Computed values

Q: What does r2SCAN give for NaBiHf2O6 (C2/m)?
A: The formation energy is -2.9 eV/atom.

Q: What does r2SCAN give for Ba2ScOsO6 (P4/mmm)?
A: The maximum on-site magnetic moment is 1.13 μ_B, the volume magnetization μ_0M is 0.00 T and the magnetic energy difference ΔE = E_other − E_FM (lowest-energy other order) is -163 meV per magnetic atom.

Q: What does HSE06 give for CrMoCl6 (P-31m)?
A: The formation energy is -1.3 eV/atom.

Task: estimate the vdW-DF2 result for TlOH·H2O (Pc).
Answer: net spin moment 0.0 μB per atom

Task: estimate the RPBE result for PbZnS2 (P-4m2).
Answer: effective mass of electrons 0.37 mₑ

Q: What does r2SCAN+rVV10 give for Bi2GeTeSe3 (R3m)?
A: The formation energy is -0.3 eV/atom.

Q: What does PBEsol+SOC give for Ag (-0.75% biaxial strain in the (001) plane) (remark: doubtful: the k-mesh, or the interpolation on it, may be too coarse)?
A: The mean atomic volume is 17 Å³ per atom.
When unstrained Ag (Fm-3m) is measured, the volume is 16.87 Å³/atom (diffraction).

Task: estimate the rev-vdW-DF2 result for Lu4O5S (P-3m1).
Answer: calculated E_gap 3.1 eV

Task: estimate the PBE result for CrMo2O6 (P42/mnm).
Answer: D_calc 5.86 g/cm³, cohesive energy 5.88 eV/atom and electronic DOS g(E_F) 0.38 per eV per atom

Q: What does r2SCAN give for GdPd6Bi (P4/mmm)?
A: The incompressibility is 139 GPa.

Q: What does PBE give for Na2TeO3 (P31)?
A: The D_calc is 3.90 g/cm³, the energy relative to competing phases is 49 meV per atom and the cohesive energy is 3.76 eV/atom.

Task: estimate the HSE06 result for ScNbCo2Bi2 (I-42d).
Answer: calculated E_gap 1.4 eV